| Formula | Space group | System | experiment | Functional | Remark | Result |
|---|---|---|---|---|---|---|
| Co1 Sn1 Y3 | P2_1/m | - | - | DFT (r2SCAN) | - | mean net atomic charge of Y from Bader analysis 1.36 e; mean net atomic charge of Co from Bader analysis -1.55 e; mean net atomic charge of Sn from Bader analysis -2.54 e |
| P4/mbm RbAlF4 (001)/P6_3mc CdSe (11-20) junction | - | - | - | r²SCAN+rVV10 | - | work per unit area to separate the interface into two free surfaces 0.134 J/m^2; shortest interatomic distance across the interface 3.52 Å; interface dipole -0.392 eV |
| Sr5Pt2CuAgSb4Cl2 | P2/m | - | - | r²SCAN+rVV10 | - | incompressibility 54 GPa |
| Ge1 S1 U1 | P4/nmm | - | - | DFT (r2SCAN) | - | g(EF) 0.91 per eV per atom |
| O5 Pd2 Pr2 | P4_2/m | - | - | r²SCAN shifted to the HSE06 gap | - | static refractive index n(0) 2.42; electronic dielectric constant 5.84; refractive index n (λ = 589 nm) 2.55; double refraction at long wavelengths 0.209; refractive-index anisotropy at 589 nm 0.284; Abbe value 13 |
| CsBeUS4 | P21/m | - | - | r²SCAN+rVV10 | - | Vzz(Cs) 6.94 ×10²¹ V/m²; asymmetry parameter η of the Cs EFG tensor 0.85; Cs quadrupolar coupling constant CQ (absolute value) 0.575 MHz; highest Cs NQR frequency 0.114 MHz; Vzz(Be) -0.086 ×10²¹ V/m²; asymmetry parameter η of the Be EFG tensor 0.41 |
| Co2 Ir5 Ru2 | P-1 | - | - | DFT (r2SCAN) | - | normalized volume derivative of the magnetic moment, (V/M)(dM/dV) 2.03; B 313 GPa |
| C13H11Br2N2Sb | Cm | at p = 2 GPa | C13H11Br2N2Sb (Cm) at ambient pressure: volume = 12.23 Å³/atom (120 K, diffraction) | DFT (PBEsol) | doubtful: two programs disagree under PBEsol | atomic volume 10.9 A^3/atom |
| Ge2 Mg1 Tb2 | P4/mbm | electron transport | - | hybrid DFT (HSE06) | - | S (300 K, doping 1e+18 cm⁻³) 2 μV K⁻¹; S (300 K, doping 1e+19 cm⁻³) 2 μV K⁻¹; S (300 K, doping 1e+20 cm⁻³) 2 μV K⁻¹; S (300 K, doping 1e+21 cm⁻³) 2 μV K⁻¹ |
| Ge2 La2 S1 | R-3m | - | - | DFT (PBEsol) | without LO-TO splitting | highest phonon wavenumber at q = 0 (without LO–TO splitting) 232 cm⁻¹ |
| V3 Zn1 | P4/mmm | - | - | AM05 | - | lowest ω_opt(Γ) (< 0 if imaginary) 180.9 cm⁻¹ |
| Ir1 Y6 Zn5 | Cmmm | 193Ir Mössbauer spectrum | - | DFT (r2SCAN) | - | Ir Mössbauer shift δ (w.r.t. Ir metal) 1.78 mm/s |
| ordered MnAl0.5Ga0.5 | P4/mmm | - | - | SevenNet-0 (machine-learned potential) | - | incompressibility 108 GPa |
| As2 Ca1 Ni2 Zr1 | P6_3/mmc | - | - | DFT (r2SCAN) | - | plasma energy 3.39 eV; rms electron group velocity at EF 4.60 ×10⁵ m/s; bulk resistivity × electron mean free path 20.8 ×10⁻¹⁶ Ω m²; minimum plasma frequency 2.06 eV; maximum Drude plasma frequency 3.89 eV; ρλ product along the best axis 16.5 ×10⁻¹⁶ Ω m² |
| KLi3Pa2Se6 | C2/m | - | - | r²SCAN+rVV10 | - | magnetic moment 0.00 μB per atom |
| Fe1 V3 | Fm-3m | - | - | DFT (r2SCAN) | - | N_3d(EF) of V in states/(eV·V atom) 0.62; N_3d(EF) of Fe in states/(eV·Fe atom) 0.36 |
| NbS3-HP | - | (100) facet, S termination above S, Nb, 2 S and S | - | r²SCAN+rVV10 | - | work function 6.16 eV |
| CdS | P42/mnm | - | CdS (P63mc): cohesive energy = 2.84 eV per atom (heats of formation); CdS (greenockite, P63mc): density = 4.9 g/cm³ (298 K) | r²SCAN+rVV10 | - | energy above the convex hull 47 meV atom⁻¹; cohesive energy of the solid 2.94 eV per atom; mass density 4.57 g cm⁻³ |
| Br2 Cl4 K2 W1 | I4/m | - | - | r²SCAN+U+rVV10 | - | C11 35.2 GPa; C12 6.1 GPa; C13 11.7 GPa; C33 33.2 GPa; C44 7.7 GPa; C66 5.6 GPa |
| P2Te3 | R-3m | - | - | r²SCAN+D4 | - | atomic volume 26.1 A^3/atom |
| Ir2 Ni1 Pt1 | Pmm2 | - | - | DFT (r2SCAN) | - | Vzz(Ni) 1.95 ×10²¹ V/m²; Ni quadrupolar coupling constant CQ (absolute value) 7.63 MHz; highest Ni NQR frequency 3.83 MHz |
| P4_2/mnm MgF2 (110)/R3m GeTe (11-20) interface | - | - | - | r²SCAN+rVV10 with HSE06 band edges | - | band offset VBM(MgF2) − VBM(GeTe) -6.55 eV; band offset CBM(MgF2) − CBM(GeTe) 2.37 eV |
| Al1 Ga1 Mg1 Se3 Te1 | P1 | - | - | hybrid DFT (HSE06) | - | theoretical Eg^dir 2.87 eV; theoretical E_gap with SO coupling 2.73 eV; theoretical spin-orbit-corrected direct band-gap energy 2.73 eV |
| Ga1 Ge2 La1 Pd1 | I-4m2 | - | - | DFT (r2SCAN) | - | occupation n_4p per Ge atom 2.8; occupied Ge 4p band center relative to the Fermi level -3.84 eV |